According to r2SCAN, MgSi in Pnma has an average volume per atom of 19 Å3/atom.

At the PET-OMat-S (machine-learned potential) level, NaHf2Cl6 in P-31m shows an average volume per atom of 25 Å3/atom.

According to LDA, Mg5CdS2Se2Te2 in P1 has an average volume per atom of 27 Å3/atom.

According to HSE06, delafossite ScCuO2 in R-3m (+1% isotropic strain within the (11-20) plane) has an average volume per atom of 13 Å3/atom. As measured, unstrained ScCuO2 (R-3m) has a volume of 12.75 Å³/atom (diffraction).